Computed values

monoclinic Sc4Cu2In5 in P2/m by r2SCAN meta-GGA => incompressibility 76 GPa
orthorhombic GeS(101) slab in Pnma, terminated by half a layer of Ge over Ge and S, from the bulk band edges by r2SCAN+rVV10 => surface ionisation energy 5.13 eV [experimental value: GeS (orthorhombic (GeS-type, Pnma)): surface ionisation energy = 5.7 eV (photoemission)]
Zr3SnN in Cmcm by r2SCAN meta-GGA => reflectivity (450 nm) 44 %, reflectivity (550 nm) 46 %, reflectivity (633 nm) 49 %, reflectivity (650 nm) 51 %
trigonal La3Pt9ZnB2 in P-3m1, Cl(B) center, 1-in-4 replacement by MACE-MPA-0 (machine-learned potential) => ΔE_sub 0.70 eV
rhombohedral NiRu2PtAl4 in R-3m by r2SCAN meta-GGA => CIE L* 74, CIELAB a* -2, b* value 5, CIE 1976 a,b chroma 5
Co3InSn2 in P6/mmm by DFT (PBEsol) => shear modulus of elasticity 66 GPa, modulus of elasticity 171 GPa
CsCl-type LiAg, conduction electrons by r2SCAN + SOC (remark: The undoped crystal's own electrons and holes change the coefficient by 10 μV/K or more up to 10²¹ per cm³ at 300 K, up to 10²¹ at 600 K and up to 10²¹ at 900 K, and the second set's often at heavier doping and lower temperature too. Those values hang on the overlap, and on giving electrons and holes the same relaxation time. r2SCAN can close a real gap. HSE06 gives these bands no gap) => maximum S²σ/τ at 300 K 1.4 ×10¹⁰ W/(m K² s), maximum S²σ/τ at 600 K 4.8 ×10¹⁰ W/(m K² s), maximum S²σ/τ at 900 K 9.9 ×10¹⁰ W/(m K² s)
KInF4 in Pnma by r2SCAN meta-GGA => average K vibrational frequency ωav 121 1/cm, average In vibrational frequency ωav 184 1/cm, average F vibrational frequency ωav 265 1/cm